Computed values

compound, space group, system, method, remark, result, lab value
L21 AlNi2V, -, -, "r2SCAN, from the optical spectrum", -, intraband plasma frequency 3.57 eV, -
"a-Ge-Se-Te (29 at.% Se and 21 at.% Te, balance Ge)", -, -, r2SCAN+rVV10, a learned potential made the glass, mass density (ρ) 5.11 g/cm3, -
monoclinic CoLa2MnO6, P21/c, "(010) surface plane, 5.4 Å film", HSE06 hybrid DFT, -, calculated band-gap energy 2.05 eV, -
rhombohedral Cs6Ge6MgTl6, R-3, -, r2SCAN meta-GGA, -, bulk modulus K 8 GPa, -
orthorhombic Al2BGaO6, Pnma, -, r2SCAN meta-GGA, -, elastic shear modulus 129 GPa; elastic modulus 325 GPa, -
hexagonal Re2Tb, P63/mmc, -, r2SCAN meta-GGA, -, "abs. cross section per particle volume (small sphere in water, 400–700 nm) 12 μm²/μm³; abs. cross section per particle volume (small sphere in water, 700–1350 nm) 3.3 μm²/μm³", -
orthorhombic As3Ga3In2S3, Pmm2, at 300 K, r2SCAN+rVV10, -, frequency ω at which the normalized cumulative κL of 100 nm grains reaches 50% 60 cm^-1; frequency ω at which the normalized cumulative κL of 100 nm grains reaches 90% 141 cm^-1, -
zircon-type LuO4V, I41/amd, -, vdW-DF3-opt2, -, E_f -3.17 eV/atom, -
hexagonal AuLiSn, P63/mmc, Mössbauer hyperfine parameters of 119Sn, r2SCAN meta-GGA, -, "δIS (Sn, rel. to CaSnO3 or SnO2) 2.10 mm/s; quadrupole splitting ΔEQ of Sn -1.62 mm/s; principal EFG component Vzz at the Sn site 19.6 ×10²¹ V/m²; electric field gradient asymmetry η at the tin nucleus 0.00", -
orthorhombic K2[B(OH)3](C2O4), Pnma, -, r2SCAN+rVV10, -, elastic shear modulus 9.1 GPa; elastic modulus 25.1 GPa; Poisson's ratio σ 0.38; calculated density 2.16 g/cm3; bulk modulus (K) 26.8 GPa; universal anisotropy factor AU 20, -
c-BN, -, -, HSE06+D3, -, E_f -1.38 eV/atom, "formation enthalpy -266.9 kJ/mol (powder, 298.15 K, fluorine bomb calorimetry)"
orthorhombic CuGaSeTe, I212121, -, r2SCAN+rVV10 and r2SCAN, signs depend on the cell's orientation, d14 coefficient -1.2 pC/N; d25 coefficient -1.9 pC/N; d36 coefficient -1.9 pC/N, -